Computed values

At the r²SCAN+U level, Cr3Mn3Co2O16 (Cm) shows a ΔEf of -1.60 eV atom⁻¹.
At the HSEsol level, AgHg2AlTe4 (I-42m) shows a ΔEf of -0.36 eV atom⁻¹.
According to vdW-DF2, α-CdSO4 (Pmn21) has a ΔEf of -1.35 eV atom⁻¹. In the lab, it shows a formation enthalpy of -933.2 kJ/mol (powder, standard thermochemical table).
According to r²SCAN+rVV10, VNb2Se6 (P-1) has a ΔEf of -0.93 eV atom⁻¹.